rhombohedral Fe3Co4 in R-3m, No. 166 by r2SCAN meta-GGA => average interband ε₂ between 800 and 2500 nm 22
orthorhombic MgNiSnO4 in Imma, No. 74 by r2SCAN+U => density-of-states mass of conduction electrons 0.33 mₑ, 300 K effective density of conduction-band states NC 4.8e+18 cm^-3, energy of the next same-spin conduction band above the lowest conduction band 1.59 eV, mh* 2.1 mₑ, valence band DOS mass 6.2 mₑ, NV (300 K) 3.9e+20 cm^-3
tetragonal Fe15GaGe4 in P4/mmm, No. 123 by r2SCAN meta-GGA => 3d-projected local density of states at the Fermi level per eV per iron atom 0.34, 4s-projected local density of states at the Fermi level per eV per gallium atom 0.026, 4p-projected local density of states at the Fermi level per eV per gallium atom 0.27, 4s-projected local density of states at the Fermi level per eV per germanium atom 0.039, 4p-projected local density of states at the Fermi level per eV per germanium atom 0.33
orthorhombic MgZn5 in Cmmm, No. 65 by r2SCAN meta-GGA => interband contribution to ε2 at 3 eV 8.5, interband contribution to ε2 at 5 eV 1.6
SrLa2ZnO5 in C2/m by r2SCAN meta-GGA => net spin moment 0.0 μ_B/atom
KNa2TlI4 in P2/m by r2SCAN+rVV10 => distance to the convex hull 14 meV per atom, cohesive energy (E_coh) 2.75 eV/atom, density ρ 4.41 g/cm^3, formation enthalpy with spin-orbit coupling -1.295 eV/atom
B1 InP by r2SCAN meta-GGA (remark: without LO-TO splitting) => highest phonon wavenumber at q = 0 (without LO–TO splitting) 157 cm-1 [experiment: InP (F-43m): highest zone-centre phonon 304 cm⁻¹ (at room temperature, by Raman scattering, on a single crystal)]
cubic TiCuFeAl in F-43m, No. 216 by WC => ΔEf -0.3 eV/atom
orthorhombic PdSe8Cl2 in Pbca, No. 61 by r2SCAN+rVV10 => 4d orbital population per Pd atom (occupied states) 8.9, centroid of the occupied Pd 4d PDOS (E_VBM = 0) -2.11 eV, 4p orbital population per Se atom (occupied states) 4.0, centroid of the occupied Se 4p PDOS (E_VBM = 0) -2.99 eV, 3p orbital population per Cl atom (occupied states) 5.5, centroid of the occupied Cl 3p PDOS (E_VBM = 0) -2.55 eV
triclinic Ba8Bi4O17 in P1, No. 1 by HSE06 hybrid DFT => calculated minimum direct energy gap 2.34 eV, calculated Eg (with SOC) 1.60 eV, calculated smallest direct gap including spin–orbit coupling (SOC) 2.32 eV
Tl3O4 in Fd-3m by r2SCAN meta-GGA => shear modulus 27 GPa, Young's modulus 74 GPa
RbGaSn2F8 in P-1 by r2SCAN+rVV10 => average QTAIM atomic volume of Rb 25.4 Å3, average QTAIM atomic volume of Ga 6.4 Å3, average QTAIM atomic volume of Sn 22.9 Å3, average QTAIM atomic volume of F 14.1 Å3
cubic MnInCr4S8 in F-43m, No. 216 by r2SCAN meta-GGA => phonon contribution to the Helmholtz free energy (T = 50 K) 43 meV per atom, phonon contribution to the Helmholtz free energy (T = 100 K) 41 meV per atom, phonon contribution to the Helmholtz free energy (T = 200 K) 28 meV per atom, phonon contribution to the Helmholtz free energy (T = 298 K) 5 meV per atom, phonon contribution to the Helmholtz free energy (T = 600 K) -105 meV per atom, phonon contribution to the Helmholtz free energy (T = 1000 K) -309 meV per atom
Rb3LiU3S8 in R-3m by r2SCAN+rVV10 shifted to the HSE06 gap => calculated blueshift of the absorption onset from the bandgap 0.03 eV, energy at which direct absorption first reaches 10 per micrometre 2.46 eV, direct optical absorption coefficient α at λ = 589 nm 0.00 per μm, η_max of an ideal 0.5 μm thick solar cell (direct transitions only) 14.2 %
tetragonal Co3Si5 in I4/m, No. 87 by r2SCAN+DMFT at 600 K with a fixed double counting => share of the density of states projected onto magnetic ions at the poorer gap edge in dynamical mean-field theory (0 if there is no gap or a wide band sets it) 0.00 %
ZnSiAsP in I212121 by r2SCAN meta-GGA => hole Fröhlich coupling constant 0.16, electron Fröhlich coupling constant 0.16
Mg4S2SeTe in P-4m2 by HSEsol => conduction-band effective mass 0.26 mₑ
hexagonal YSF in P63/mmc, No. 194 by r2SCAN meta-GGA => ΔEf -3.3 eV/atom
Mg3SbN in Pm-3m by derived from a search for surface states (r2SCAN+rVV10) (remark: may differ on a face or cut of like energy) => bulk bandgap retention at the surface with a semilocal functional 97 %
orthorhombic Cr2Ni3B6 in Amm2, No. 38 by r2SCAN meta-GGA => bulk modulus B0 250 GPa
monoclinic Sr2Mg2As3 in C2/m, No. 12 by HSE06 + spin-orbit coupling => intrinsic carrier concentration at 600 K 5.4e+15 cm^-3, intrinsic carrier concentration at 900 K 2.6e+17 cm^-3
cubic Ba2ScRuO6 in Fm-3m, No. 225 by r2SCAN meta-GGA => Pugh's ratio B/G 1.62, longitudinal wave speed cL 6.78 km/s, S-wave velocity VS 3.95 km/s, vm 4.38 km/s, Debye temperature 548 K, minimum phonon thermal conductivity 1.4 W/(m K)
low quartz (SiO2), defect pair of Sn at the Si position and C at the Si position by HSE06 hybrid DFT (remark: the host may rearrange around C_Si–Sn_Si(-2); shallow levels aren't counted) => most negative thermodynamically stable charge state -2 e
trigonal In3GaPAs3 in P3m1, No. 156, (0001)-plane biaxial strain: +0.75% by r2SCAN meta-GGA => a-axis length 4.227 Å, cell length c 13.79 Å, density ρ 5.215 g/cm^3, average nearest-neighbor distance ⟨dNN⟩ 2.552 Å, shortest P–neighbor distance in the first coordination shell 2.561 Å, first-shell P bond distance (max.) 2.577 Å